| compound | volume of the conventional unit cell, measured |
|---|---|
| ErSbPd (F-43m, 12 atoms per cell, single crystal, single-crystal X-ray diffraction) | 271.1 Å³, or 22.59 Å³ per atom |
| In3Au7 (P-3, 60 atoms per cell, diffraction) | 1100 Å³, or 18.33 Å³ per atom |
| RhMn (β (CsCl type), Pm-3m, 2 atoms per cell, quenched from 900/550 °C) | 28.4 Å³, or 14.20 Å³ per atom |
| Hf3AlC2 (P63/mmc, 12 atoms per cell) | 183.2 Å³, or 15.26 Å³ per atom |
| CrSi (ε cP8, P213, Z = 4) | 97.97 Å³, or 12.25 Å³ per atom |
| CrRhO3 (ilmenite, R-3, hexagonal axes, Z = 6) | 300 Å³, or 10.00 Å³ per atom |
| GaPt3 (γ', AuCu3 type, Pm-3m, Z = 1) | 58.95 Å³, or 14.74 Å³ per atom |
| TlPd3O4 (cubic, Fm-3m, Z = 8) | 883.6 Å³, or 13.81 Å³ per atom |